formula & symmetry & case & functional & net magnetization [μB per atom] & lab value \\
\hline
Na$_{3}$Ce$_{2}$HfS$_{6}$ & C2/m & - & r2SCAN & 0.00 & - \\
MnCdTe$_{2}$ & P-4m2 & - & HSE06 & 1.25 & - \\
MnFeAl$_{2}$ & Pmmm & - & r2SCAN & 0.00 & MnFeAl2 (alloy, Pm-3m): saturation moment per atom 0.44 μB (2 K, SQUID) \\
NiP$_{2}$O$_{6}$ & C2/m & fixed NiV$_{2}$O$_{6}$ cell & HSE06 & 0.22 & - \\
TiSi2O6 & C2/c & - & r2SCAN & 0.00 & - \\
NaRuO$_{3}$ & P2$_{1}$/m & - & PBEsol & 0.19 & - \\
ZrNi$_{4}$Pd & F-43m & - & r2SCAN & 0.21 & - \\
Sr8Sb4OF2 & I4/mmm & - & r2SCAN+rVV10 & 0.00 & - \\